hybrid DFT (HSE06) gives CaV₃O₈ (space group C2/m) a formation enthalpy of -2.65 eV per atom.
DFT (r2SCAN) predicts that Ta₃NbZn₈ (space group P3m1) has a volume-normalised absorption cross-section of a small spherical particle in water over 400–700 nm of 16 μm²/μm³ and a volume-normalised absorption cross-section of a small spherical particle in water over 700–1350 nm of 3.7 μm²/μm³.
r2SCAN with HSE06 band edges gives a Pt-on-Zr antisite in Ba₂PtZrO₆ (space group Fm3̄m) (remark: further charges may be stable) a number of unpaired electrons in the +1 charge state of 1, a number of unpaired electrons in the 0 charge state of 0.00, a number of unpaired electrons in the -1 charge state of 1, a number of unpaired electrons in the -2 charge state of 2 and a number of unpaired electrons in the -3 charge state of 1.
rev-vdW-DF2 predicts that Ta₂Pb₂CS₂ (space group R3̄m) has a cell volume per atom of 20.2 Å³/atom.
DFT (r2SCAN) gives ScAu (space group P21/m) (remark: metallic, and in good metals electrons carry most of the heat) a K/G of 3.82, a longitudinal sound velocity of 3.69 km/s, a transverse sound velocity of 1.63 km/s, a mean sound speed of 1.84 km/s, a Debye temperature (Θ_D) of 202 K and a κ_ph,min of 0.53 W/mK.
r2SCAN shifted to the HSE06 gap predicts that Sr2As6O11 (space group P1) has a threshold energy for direct absorption of 1 per micrometer of 4.53 eV, a calculated optical absorption onset relative to E_g of 0.27 eV, a threshold energy for direct absorption of 10 per micrometer of 4.57 eV, an absorption coefficient at 589 nm from direct transitions of 0.00 per μm and a maximum theoretical PV efficiency for a 0.5-micrometer-thick absorber (direct absorption only) of 0.0 %.
DFT (r2SCAN) gives ZrIrAs (space group Pnma) a crystal density of 11.93 g/cm^3, a formation energy ΔE_cp relative to the most competing phases of 77 meV atom⁻¹, an E_coh per atom of 6.21 eV per atom and a total density of states (TDOS) at E_F of 0.13 per eV per atom.
r2SCAN with HSE06 band edges predicts that S on P's site in β-CdP2 (space group P43212) (site 8b at 0.02 0.02 0.63, in the growth that favours it most) has a formation energy for E_F in the middle of the band gap of 1.44 eV.
hybrid DFT (HSE06) predicts that KHgMnCl₅ (space group C2/c) has a calculated minimum vertical gap between the valence and conduction bands of 3.11 eV and a calculated band gap in the presence of spin-orbit coupling of 3.09 eV.
r2SCAN+rVV10 gives C₂₂H₂₄N₄O₄Zn (space group P1̄) an elastic modulus c11 of 24.4 GPa, an elastic modulus c12 of 14.0 GPa, an elastic modulus c13 of 19.6 GPa, an elastic modulus c22 of 23.8 GPa, an elastic modulus c23 of 16.8 GPa and an elastic modulus c33 of 22.4 GPa.
DFT (PBEsol) predicts that Ag3AuSe2 (space group R32) (+2% uniaxial strain along [11-20], other dimensions held) has a lowest optical-branch frequency at the BZ center (negative for an imaginary mode) of 52.05 cm-1.
hybrid DFT (HSE06) predicts that LiO2 (space group P21/c) has a largest magnitude of the magnetisation integrated over one O-centred atomic sphere of 0.34 Bohr magnetons.
LAK gives Ba₄SiP₄ (space group P4₂/nmc) a total magnetic moment per atom of 0.00 μB per atom.
r2SCAN+rVV10 predicts that Rb₂Ho₂PaSe₆ (space group C2/m) has a m_e* (2° from [100]) of 1.7 m0, a m_e* along b of 1.9 m0 and an electron effective mass along a direction 2° from the reciprocal axis c* of 2.9 m0.
DFT (PBEsol) gives the (112̄0) face of La₂Au₆Al (space group P3̄m1) (thickness t = 9.4 Å) a surface energy γ of 1.02 J/m².
DFT (r2SCAN) gives BaPt₂As₂ (space group I4/mmm) a DOS at E_F with SOC of 0.47 per eV per atom.
r2SCAN+U shifted to the HSE06 gap gives FrFeVF₆ (space group Imma) a n(0) of 1.56, an ε_∞ of 2.43, a refractive index at a wavelength of 589 nm of 1.58, an optical birefringence (λ → ∞) of 0.033, an optical anisotropy Δn (589 nm) of 0.038 and a threshold energy for direct absorption of 1 per micrometer of 2.36 eV.
DFT (r2SCAN) gives Cu₄ZnSn (space group F4̄3m) a Fermi-level DOS projected onto Cu 3d orbitals (per eV per Cu atom) of 0.078, a Fermi-level DOS projected onto Zn 3d orbitals (per eV per Zn atom) of 0.006, a Fermi-level DOS projected onto Sn 5s orbitals (per eV per Sn atom) of 0.024 and a Fermi-level DOS projected onto Sn 5p orbitals (per eV per Sn atom) of 0.38.
r2SCAN+rVV10 with HSE06 band edges gives N at the Te position in BaSc₂Te₄ (space group Pnma) (Wyckoff position 4c at (0.09, 0.25, 0.57), growth conditions giving the defect its lowest formation energy) a formation energy E_f of the defect with charge 0 for a Fermi level at the top of the valence band of 2.13 eV and a formation energy E_f of the defect with charge -1 for a Fermi level at the top of the valence band of 2.15 eV.
DFT (r2SCAN) predicts that Y4C2As (space group Cmcm) has a V_zz(C) of 0.36 ×10²¹ V/m², a carbon electric field gradient (EFG) asymmetry parameter of 0.87, a V_zz(As) of -8.45 ×10²¹ V/m², an arsenic electric field gradient (EFG) asymmetry parameter of 0.32, a magnitude of C_Q(As) of 63.5 MHz and a highest ν_NQR(As) of 32.3 MHz.
r2SCAN+U predicts that VSb(PO₄)₂ (space group P2₁/m) has an avg. Bader vol. (V) of 8.4 Å^3, an avg. Bader vol. (Sb) of 18.0 Å^3, an avg. Bader vol. (P) of 2.8 Å^3 and an avg. Bader vol. (O) of 14.9 Å^3.
r2SCAN+U gives BaCrF5 (space group C2/c) an n-type DOS effective mass of 7.5 m0, a N_c at room temperature of 5.2e+20 per cm³, a spacing of the two lowest conduction bands in the spin channel of the CBM of 1.00 eV, a hole mass of 31 m0, a m_dh* of 20 m0 and a hole effective density of states (Nv) at room temperature of 2.2e+21 per cm³.
DFT (r2SCAN) predicts that Na3Fe2S4 (space group Pnma) (remark: without LO-TO splitting) has a top zone-centre optical mode of 382 cm-1.
DFT (r2SCAN) predicts that Ni2PtIn (space group P4/mmm) has a d_NN(Ni–In) of 2.69 angstrom and a d_NN(Ni–Pt) of 2.69 angstrom.
r2SCAN+U predicts that MnIn₂VCl₆ (space group P1̄) has an avg. Bader vol. (Mn) of 11.1 Å^3, an avg. Bader vol. (In) of 29.5 Å^3, an avg. Bader vol. (V) of 11.5 Å^3 and an avg. Bader vol. (Cl) of 27.8 Å^3.
rVV10 gives WSn₂S₄Se₂ (space group P1) (P1 site ordering) a formation enthalpy of -0.46 eV per atom.
DFT (r2SCAN) gives WPd₂ (space group Immm) a cell volume per atom of 14.8 Å³/atom.
DFT (r2SCAN) predicts that a TiIr₃ contact to GaN(0001) has an interfacial energy of 1.25 J/m².
DFT (r2SCAN) gives an excess electron self-trapped as a small polaron in KAgO (space group I4/mmm) (remark: no self-trapped carrier was found) a stabilisation energy of the self-trapped state of 0.00 eV.
DFT (r2SCAN) predicts that Sc₃Pd₄P₄ (space group Immm) has an average imaginary part of the interband relative permittivity (800–2500 nm) of 21.
DFT (r2SCAN) predicts that Mg3Ag2Zn7 (space group R-3m) has a maximum ρλ over the transport axes of 19.9 ×10⁻¹⁶ Ω m².
DFT (r2SCAN) gives LaTa₃O₉ (space group P2₁/m) a cell volume per atom of 13.2 Å³/atom. Experimentally, LaTa3O9 (Pnma) has a volume of 12.11 Å³/atom (diffraction).